Hf4SnSi in P4/mcc by r²SCAN -> hafnium electric field gradient (V$_{zz}$) -5.80 ×10²¹ V/m², η$_{Q}$(Hf) 0.65, absolute value of eQV_zz/h at the hafnium nucleus 472 MHz, highest NQR transition frequency for Hf 96.8 MHz, tin electric field gradient (V$_{zz}$) 15.9 ×10²¹ V/m², η$_{Q}$(Sn) 0.00
Ag1 Bi1 O8 W2 in P$\bar{1}$ by PET-MAD-S 1.6+D3(BJ) (machine-learned potential) -> lowest zone-centre optic mode frequency (negative when imaginary) -40.06 cm⁻¹
Cu1 Rb2 Se4 Ta1 in Fddd by r2SCAN+rVV10 -> rms vibrational amplitude of Ta in the a direction at 298 K 0.094 Å, r.m.s. amplitude of vibration of tantalum parallel to the b axis at 298 K 0.120 Å, u$_{rms}$ of Ta along c at 298 K 0.120 Å, rms vibrational amplitude of Se in the a direction at 298 K 0.123 Å, r.m.s. amplitude of vibration of selenium parallel to the b axis at 298 K 0.154 Å, u$_{rms}$ of Se along c at 298 K 0.150 Å
HoPtAl in Pnma by r²SCAN -> aluminum electric field gradient (V$_{zz}$) -1.17 ×10²¹ V/m², η$_{Q}$(Al) 0.73, absolute value of eQV_zz/h at the aluminum nucleus 4.16 MHz, highest NQR transition frequency for Al 1.15 MHz
As1 Be2 P3 Sn2 in C2 by r²SCAN -> formation energy relative to the convex hull 6 meV/atom, cohesive energy of the solid 3.68 eV/atom, density ρ 4.30 g/cc, formation energy E$_{f}$ calculated with spin–orbit coupling (SOC) -0.281 eV/atom
Co1 Fe2 O4 in Imma by r2SCAN+U -> bulk modulus B$_{0}$ 193 GPa [experiment: Co1 Fe2 O4 (inverse spinel, Fd-3m): bulk modulus 179.4 GPa (298 K, reciprocal of compressibility)]
ordered Mg$_{0.75}$Cd$_{0.25}$Te in P$\bar{4}$3m, magnesium-site aluminum (AlMg) by r2SCAN+rVV10 with HSE06 band edges -> N$_{unpaired}$ (q = +1) 0.00, N$_{unpaired}$ (q = 0) 1, N$_{unpaired}$ (q = -1) 0.00
D022 NbPd$_{3}$ in I4/mmm, under biaxial strain of +2.4% in the (001) plane by PBEsol -> reflectance at 589 nm 56.03 %, RI at 589 nm 5.279, absorption index k at 589 nm 2.933, RI at 193 nm 0.900, absorption index k at 193 nm 2.274
Ge2 Ta1 Ti2 V1 in Immm by r²SCAN -> mean atomic volume 15.9 Å³/atom
Cl6 Mg2 Zn1 in P$\bar{3}$1m by r2SCAN+rVV10 -> minimum Zn–Cl interatomic distance 2.46 Å, minimum Mg–Cl interatomic distance 2.50 Å
BaGa2Si2O8 in C2/c, interstitial O by r2SCAN with HSE06 band edges -> ZPL (h⁺ capture at q = -1) 3.00 eV, classical barrier ΔE$_{b}$ for non-radiative hole capture in the -1 charge state 0.04 eV
Al1 Ga2 N3 in Cmc2$_{1}$ by HSE06 -> calculated lowest direct bandgap 4.02 eV [experiment: Al1 Ga2 N3 (alloy, P63mc): band gap 4.09 eV (film, photoluminescence peak)]
Ag1 B2 O6 Zr1 in C2/c by r²SCAN -> mean atomic volume 11.1 Å³/atom
ZrSSe/MoSeS vdW heterojunction by HSE06 with r2SCAN's spin-orbit shift -> calculated band gap of the bottom layer 1.938 eV, calculated band gap of the top layer 1.376 eV
Ag2 K1 Na1 Se2 in P$\bar{3}$m1 by r2SCAN+rVV10 -> potassium electric field gradient (V$_{zz}$) -0.159 ×10²¹ V/m², η$_{Q}$(K) 0.00, absolute value of eQV_zz/h at the potassium nucleus 0.231 MHz, highest NQR transition frequency for K 0.116 MHz, sodium electric field gradient (V$_{zz}$) 0.26 ×10²¹ V/m², η$_{Q}$(Na) 0.00
MoMnPd4 in P4/mmm by r²SCAN -> worst-axis resistivity scaling figure of merit ρ$_{0}$ × λ 31.8 ×10⁻¹⁶ Ω m²
Ni3ZnN in Pm-3m by PBEsol -> mean atomic volume 10.2 Å³/atom
Ca1 Mn2 O3 in P$\bar{3}$m1 by r2SCAN+U -> density ρ 4.63 g/cc, energy relative to competing phases 23 meV/atom
Ce3Si2S8Br in C2/c by r²SCAN -> valence band edge splitting ΔE$_{v}$ between spin channels 0.03 eV, fully spin-polarised energy range at the bottom of the conduction band 0.03 eV
scheelite-type KTcO$_{4}$ in I4$_{1}$/a, technetium-site vanadium by r2SCAN with HSE06 band edges -> zero-phonon line energy E$_{ZPL}$ for capture of an electron by the defect with charge +1 2.51 eV, Franck–Condon shift for electron capture at charge +1 1.06 eV, mean phonon energy E$_{ph}$ for capture of an electron by the +1 charge state 85 meV, lower bound on the electron–phonon coupling strength (Huang–Rhys S) for electron capture at defect charge +1 12.5, emission peak energy for radiative electron capture in charge state +1 1.45 eV
Pd2Ag2Zn in I4/mmm by r²SCAN -> mean atomic volume 15.5 Å³/atom
MgAl$_{2}$O$_{4}$ spinel in Fd$\bar{3}$m by PBEsol -> ΔE$_{f}$ -3.04 eV/atom [experiment: formation enthalpy -2288 kJ/mol (spinel, 298 K)]
F6 Pb1 Sr1 in R$\bar{3}$ by r²SCAN -> ΔE$_{f}$ -2.92 eV/atom
ordered Sn$_{0.25}$Ge$_{0.75}$O$_{2}$ in P3$_{2}$21 by r²SCAN -> density ρ 4.47 g/cc, energy relative to competing phases 145 meV/atom, cohesive energy of the solid 4.82 eV/atom
cubic BaF$_{2}$, at the r2SCAN+rVV10 geometry by r²SCAN (remark: of the electrons alone, at long wavelengths) -> real part of the refractive index 1.51, birefringence Δn 0.000 [experiment: refractive index 1.46 (at 588 nm)]
Ag3 F8 Np1 in I4/mmm by r²SCAN -> calculated band-gap energy 0.00 eV
C$_{10}$H$_{14}$N$_{2}$O$_{2}$S in P$\bar{1}$ by r2SCAN+rVV10 -> elastic modulus c$_{11}$ 20.0 GPa, elastic modulus c$_{12}$ 10.1 GPa, elastic modulus c$_{13}$ 6.7 GPa, elastic modulus c$_{22}$ 19.5 GPa, elastic modulus c$_{23}$ 7.6 GPa, elastic modulus c$_{33}$ 16.8 GPa
Tl2AlF5 in Cmcm, (100) surface, ending in half a plane of Tl over F by r²SCAN -> surface energy per unit area 0.16 J m-2
Ag2 Bi1 Ga1 S4 in Pmn2$_{1}$ by r²SCAN -> elastic modulus c$_{11}$ 114 GPa, elastic modulus c$_{12}$ 47.3 GPa, elastic modulus c$_{13}$ 49.1 GPa, elastic modulus c$_{22}$ 51.7 GPa, elastic modulus c$_{23}$ 24.5 GPa, elastic modulus c$_{33}$ 69.5 GPa
Cu1 Ga5 S8 in P$\bar{4}$2m by r²SCAN -> minimum Ga–S interatomic distance 2.25 Å, minimum Cu–S interatomic distance 2.29 Å
La4SnSbO in Cmcm by r2SCAN+rVV10 -> 5d-projected local density of states at the Fermi level per eV per lanthanum atom 0.76, 4f-projected local density of states at the Fermi level per eV per lanthanum atom 0.082, 5s-projected local density of states at the Fermi level per eV per tin atom 0.008, 5p-projected local density of states at the Fermi level per eV per tin atom 0.22, 5s-projected local density of states at the Fermi level per eV per antimony atom 0.004, 5p-projected local density of states at the Fermi level per eV per antimony atom 0.083
Ge2 Nb1 Si2 W1 in Cm by SCAN -> average DOS within approximately ±0.2 eV of the Fermi level 0.261 states/eV per atom